a hybrid's calculation of manganese's light (HSE06 ΔSCF on r2SCAN+U's structure, scaled to measurement) gives monoclinic ZnInO(PO4) (space group C2/c) an energy of Mn²⁺'s emission of 1.65 eV.
r2SCAN+U shifted to the HSE06 gap predicts that LiMgMoF6 (space group P-31c) has a refractive index at 589 nm (across c) of 1.58 and a refractive index at 589 nm (along c) of 1.55.
PET-OMAD-S (machine-learned potential) predicts that orthorhombic Bi2S2Se (space group Immm) has a lowest optical phonon at the zone centre (negative if imaginary) of 17.41 cm⁻¹.
PET-OMat-S (machine-learned potential) gives tetragonal Hf4ZnIn3 (space group I4/mmm) a volume of 20.8 Å³ per atom.